{"compound": "InGeP", "space_group": "P3m1", "system": "+0.75% (0001) biaxial strain", "method": "DFT-HSE06", "volume [Å³/atom]": 25.1}
{"compound": "BaSr2Pb3Se4S2", "space_group": "C2", "method": "r2SCAN0", "theoretical band gap [eV]": 3.12}
{"compound": "Ti4O7", "space_group": "P1", "method": "r2SCAN+U", "electrons per atom (filled shells, Ti 3d)": 2.0, "band centre from the valence band top (filled shells, Ti 3d) [eV]": -4.72, "electrons per atom (filled shells, O 2p)": 4.9, "band centre from the valence band top (filled shells, O 2p) [eV]": -5.12}
{"compound": "C4H2N4S4", "space_group": "C2/c", "system": "at 1.5 GPa", "method": "rVV10", "remark": "doubtful", "hole mass (harmonic mean over directions) [m_e]": 3.473}
{"compound": "CuGePS", "space_group": "R3m", "method": "Boltzmann equation in r2SCAN+rVV10", "remark": "without scattering by electrons", "ratio of the best direction's lattice thermal conductivity to the worst's at 300 K by the Boltzmann equation in r2SCAN": 1.15, "lattice thermal conductivity in its worst direction at 300 K by the Boltzmann equation in r2SCAN [W/(m K)]": 18.54, "mean lattice thermal conductivity at 300 K by the Boltzmann equation in r2SCAN [W/(m K)]": 20.41}
{"compound": "TiSi/Si(110), with interfacial As", "method": "DFT-r2SCAN", "interface energy [J/m²]": 1.24}
{"compound": "Mo₁₆GdO₄₄", "space_group": "P1", "method": "r2SCAN+U", "bulk modulus [GPa]": 36}
{"compound": "La₂CaP(112̄0) slab", "space_group": "R3̄m", "system": "film 8.0 angstroms in thickness", "method": "DFT-r2SCAN", "work function [eV]": 2.73}
{"compound": "C₁₄H₈N₂Se₃", "space_group": "Pca2₁", "method": "r2SCAN+D3(BJ)", "remark": "doubtful: the cell isn't fully relaxed", "volume [Å³/atom]": 12.0, "measured": "volume = 12.67 Å³/atom (296 K, diffraction)"}
{"compound": "CaSiO₂", "space_group": "P2₁", "method": "DFT-r2SCAN", "density [g/cm³]": 2.80, "energy above competing phases [meV/atom]": 78, "cohesive energy [eV/atom]": 5.94}
{"compound": "La2AsSe", "space_group": "P4/mmm", "system": "(110) surface, 6.1 Å film", "method": "DFT-r2SCAN", "density of states within about 0.2 eV of the Fermi level [states/eV per atom]": 0.492}
{"compound": "HfBi₂SrO₆", "space_group": "R3", "method": "HISS", "volume [Å³/atom]": 16.1}
{"compound": "SnHfBa₂O₆", "space_group": "Fm3̄m", "system": "n-type conduction", "method": "r2SCAN + SOC", "highest power factor over relaxation time (300 K) [×10¹⁰ W/(m K² s)]": 9.2, "highest power factor over relaxation time (600 K) [×10¹⁰ W/(m K² s)]": 28, "highest power factor over relaxation time (900 K) [×10¹⁰ W/(m K² s)]": 49}
{"compound": "ZnPdZrHf", "space_group": "P4mm", "method": "DFT-r2SCAN", "field gradient Vzz (Hf) [×10²¹ V/m²]": 0.38, "field gradient's asymmetry (Hf)": 0.59, "quadrupole coupling size (Hf) [MHz]": 30.8, "highest NQR line (Hf) [MHz]": 6.36, "field gradient Vzz (Zr) [×10²¹ V/m²]": -2.08, "field gradient's asymmetry (Zr)": 0.21}
{"compound": "Nb₄AgCu₃O₁₂", "space_group": "P1", "system": "at p = 7.5 GPa", "method": "DD-RSH-CAM", "theoretical band gap [eV]": 2.40}
{"compound": "SnNiSb", "space_group": "Pmn2₁", "method": "DFT-r2SCAN", "interband ε2 (3 eV)": 21, "interband ε2 (5 eV)": 7.6}